formula; symmetry; case; method; remark; result
La5Rh2Bi; I4/mcm; -; r2SCAN meta-GGA; -; net magnetization 0.08 Bohr magnetons per atom
stannite Cu2CdSiTe4; -; n-type conduction; r²SCAN with spin–orbit coupling; The undoped crystal's own electrons and holes change the coefficient by 10 μV/K or more up to 10¹⁹ per cm³ at 900 K, and the second set's often at heavier doping and lower temperature too. Those values hang on the gap, and on giving electrons and holes the same relaxation time. r2SCAN usually makes a gap too narrow. HSE06 gives these bands a gap of 1.10 eV; "Seebeck coefficient at 600 K and a carrier concentration of 1e+18 cm⁻³ -475 μV K⁻¹; Seebeck coefficient at 600 K and a carrier concentration of 1e+19 cm⁻³ -287 μV K⁻¹; Seebeck coefficient at 600 K and a carrier concentration of 1e+20 cm⁻³ -121 μV K⁻¹; Seebeck coefficient at 600 K and a carrier concentration of 1e+21 cm⁻³ -41 μV K⁻¹"
Ba2InBi3; Pnma, orthorhombic; -; r²SCAN+rVV10; -; "band center ε_6s − E_F of occupied Bi states -10.68 eV; occupation n_6p per Bi atom 3.9; band center ε_6p − E_F of occupied Bi states -2.12 eV"
Au3TaSe4; P-43m, cubic; -; r2SCAN meta-GGA; -; electron effective mass 0.19 mₑ
LaPdBeN; P4/nmm, tetragonal; -; r2SCAN meta-GGA; -; "reflectance dip wavelength 580 nm; dip reflectivity R_dip 32 %"
glassy AlSiO (atomic ratio Al:Si:O = 25:12.5:62.5); -; oxygen vacancy; HSE06 hybrid DFT; "this method missed its lab check; a learned potential made the glass; HSE06 spreads holes too much in silica"; "1σ site-to-site variation in the vertical trap level above E_V, charge state change +1 to +2 1.05 eV; 1σ site-to-site variation in the vertical trap level above E_V, charge state change +1 to 0 0.63 eV; 1σ site-to-site variation in the vertical trap level above E_V, charge state change -1 to 0 0.80 eV; 1σ site-to-site variation in the vertical trap level above E_V, charge state change -2 to -1 0.65 eV"
HfCoNiSi3; R3m; neutral Co interstitial, 24-atom cell, from the pure elements; SevenNet-l3i5 (machine-learned potential); -; defect formation enthalpy ΔH_f -1.02 eV
Au3Bi5Sb; P31m; -; r²SCAN+rVV10; -; "shear modulus μ 15.0 GPa; Young's modulus 41.3 GPa; Poisson's ratio 0.38; density 11.8 g/cm³; bulk modulus (K) 55.9 GPa; elastic anisotropy index Aᵁ 2.2"
Zr2Cr3Si; Cmcm, orthorhombic; -; r2SCAN meta-GGA; -; enthalpy of formation -0.21 eV/atom
Ta2SiC; P63/mmc, hexagonal; -; r2SCAN meta-GGA; -; "DOS at E_F with SOC 0.28 per eV per atom; cohesive energy with SOC 7.39 eV/atom"
RbSb(AsO4)2; R-3, rhombohedral; -; r2SCAN meta-GGA; -; "energy above the hull (EAH) 0.0 meV atom⁻¹; atomisation energy per atom 4.17 eV/atom; density 4.20 g/cm³; formation energy E_f calculated with spin–orbit coupling (SOC) -1.522 eV/atom"
Tc(0001) on top of CdCl2(0001); -; -; r²SCAN+rVV10 with HSE06 band edges; this method failed a lab check: a barrier's change between two metals on one substrate; "electron injection barrier 0.699 eV; hole injection barrier 4.16 eV"
Cs4Na2La2H3F9; Pm-3m, cubic; -; an estimate of Ce³⁺'s light (r²SCAN+U ΔSCF and a learned potential's force constants); -; "estimated Stokes shift for trivalent cerium 0.22 eV; estimated bandwidth of each component of the Ce³⁺ emission doublet at room temperature 301 meV"
LiNiCr4Se8; F-43m, cubic; -; r2SCAN meta-GGA; -; "Drude plasma energy ħΩ_p 0.92 eV; rms electron group velocity at E_F 1.64 ×10⁵ m/s; bulk resistivity × electron mean free path 116 ×10⁻¹⁶ Ω m²; transport spin polarisation -38 %"
fergusonite yttrium tantalate; C2/c, monoclinic; nitrogen-for-oxygen substitution, Wyckoff site 8f, x = 0.24, y = 0.47, z = 0.21; r²SCAN with HSE06 band edges; -; luminescence band width at room temperature for capture of an electron by the defect with charge 0 0.68 eV
AcCuZnP2; P3m1; -; r2SCAN meta-GGA; -; "principal EFG component V_zz at the Ac site -6.78 ×10²¹ V/m²; Ac-site field-gradient asymmetry parameter 0.00; principal EFG component V_zz at the Cu site 2.57 ×10²¹ V/m²; Cu-site field-gradient asymmetry parameter 0.00; unsigned quadrupole coupling constant (QCC) of Cu 13.6 MHz; Cu NQR frequency ν_NQR (highest line) 6.82 MHz"
ScHfNO2; I212121, orthorhombic; -; mBJ; -; electron effective mass 0.86 mₑ
Mo(110)–litharge-structured SnO(001) interface; -; -; r²SCAN+rVV10; -; interfacial separation 2.40 Å
BaV2TeO8; P21/c, monoclinic; antisite tellurium on the barium sublattice; r²SCAN with HSE06 band edges; From another starting structure this defect rearranged the whole cell, so a lower form exists, its energies are upper limits, and its levels may be wrong; "no-phonon line energy for hole trapping by the defect in charge state +1 2.04 eV; reorganization energy for hole capture by the q = +1 defect 0.84 eV; ⟨ħω⟩ (h⁺ capture, initial q = +1) 75 meV; lower bound on the Huang–Rhys factor S for hole capture in charge state +1 11.3; classical activation barrier to radiationless hole capture at a centre of charge +1 0.43 eV; luminescence peak if a centre of charge +1 captures a hole radiatively 1.20 eV"
CsGa4O(OH)3F8; Cm; (111) surface; r2SCAN meta-GGA; -; surface energy γ 0.51 J/m²
Zr2TiCu; P4/mmm, tetragonal; -; PET-OMAD-S (machine-learned potential); without LO-TO splitting; ω_max(Γ) 228 1/cm
BaSb3; C2/m, monoclinic; -; r²SCAN+rVV10; -; "average second-order on-site IFC of Ba atoms 57 N/m; average second-order on-site IFC of Sb atoms 91 N/m"
Ge3P4; P-43m, cubic; -; r2SCAN meta-GGA; -; "energy above the hull (EAH) 45 meV atom⁻¹; atomisation energy per atom 3.57 eV/atom; density 3.98 g/cm³"
AlIn3Ga4P6Sb2; Pm, monoclinic; -; DFT (PBEsol); -; theoretical VBM–CBM gap 0.00 eV
ScSi on Si(111), with segregated S; -; -; r2SCAN meta-GGA; -; interface energy 0.44 J/m²
ScNbO4 (scandium niobate); Cmmm, orthorhombic; uniaxial strain ε = -0.8% along [100]; r2SCAN meta-GGA; -; volume per atom 12.0 Å³/atom
Ti2VB6; P6/mmm, hexagonal; -; r2SCAN meta-GGA; -; "reflectivity (450 nm) 51 %; reflectivity (550 nm) 56 %; reflectivity (633 nm) 59 %; reflectivity (650 nm) 58 %"
WPtAg; P4/nmm, tetragonal; +1.2% biaxial strain parallel to (001); r2SCAN meta-GGA; -; "density of states N(E) averaged over approximately E_F ± 0.2 eV 0.399 states/eV per atom; strain energy 5.387 meV atom⁻¹; average in-plane stress (tensile positive) 4.316 GPa"
Y8ZnAs3Te4; R-3m; -; r²SCAN+rVV10; -; "reflectance dip wavelength 620 nm; dip reflectivity R_dip 23 %"
MgTe (magnesium telluride); R3m, rhombohedral; -; r²SCAN with spin–orbit coupling; -; "spin-orbit-induced spin splitting in the valence band 0.00 meV; valence-band spin-splitting strength α_v 0.07 eV Å; spin splitting of the conduction band 0.00 meV"
MnNiSn; F-43m; (110) surface, 8.2 Å film; HSE06 hybrid DFT; -; WF 4.31 eV
CaTlInBr2Cl2; Cm, monoclinic; -; DFT-LDA; doubtful: it includes the strain energy of another functional's geometry; enthalpy of formation -1.55 eV/atom